DFT results

At the DFT-r2SCAN level, La2O2BrI (space group P4mm) shows an average volume per atom of 25 Å^3/atom.
According to MACE-MPA-0 (machine-learned potential), CuInAl3GaO8 (space group R3m) has an average volume per atom of 11 Å^3/atom.
At the DFT-r2SCAN level, La2MgPt2Al3 (space group Cm) shows an average volume per atom of 22 Å^3/atom.
At the r2SCAN+D3(BJ)-ATM level, C4H12F4O2Se2Sn2 (space group P-1) (at 8 gigapascals) shows an average volume per atom of 9 Å^3/atom.
At the r2SCAN+rVV10 level, TlTaI6 (space group C2/c) shows an average volume per atom of 39 Å^3/atom.
According to r2SCAN+rVV10, NaAgCaBr4 (space group Imma) has an average volume per atom of 30 Å^3/atom.
According to DFT-HSE06, AlIr5V6O24 (space group Imm2) has an average volume per atom of 12 Å^3/atom.
According to DFT-HSE06, titanium diselenide (space group P21/m) (remark: doubtful: it relaxed to a cell whose proportions differ from the given one's by over 8%) has an average volume per atom of 25 Å^3/atom. Measurements on TiSe2 (P-3m1) find a volume of 21.60 Å³/atom (diffraction).
At the PET-MAD-S 1.6 (machine-learned potential) level, ZrCu5P (space group P4/mmm) shows an average volume per atom of 14 Å^3/atom.
At the DFT-HSE06 level, In5AlN3As3 (space group P3m1) shows an average volume per atom of 20 Å^3/atom.
According to r2SCAN+rVV10, K3LiPu2Se6 (space group C2/m) has an average volume per atom of 29 Å^3/atom.
According to DFT-r2SCAN, Be2PN3 (space group Cmc21) has an average volume per atom of 8 Å^3/atom.
At the r2SCAN+rVV10 level, CaGd2ThAs4 (space group R-3m) shows an average volume per atom of 26 Å^3/atom.
According to DFT-r2SCAN, LaPdSiH (space group P-6m2) has an average volume per atom of 17 Å^3/atom.
At the DFT-PBEsol level, CsRbBrI (space group P4/mmm) shows an average volume per atom of 49 Å^3/atom.
At the r2SCAN+rVV10 level, Ca2PtHgAs2 (space group Pmmn) shows an average volume per atom of 23 Å^3/atom.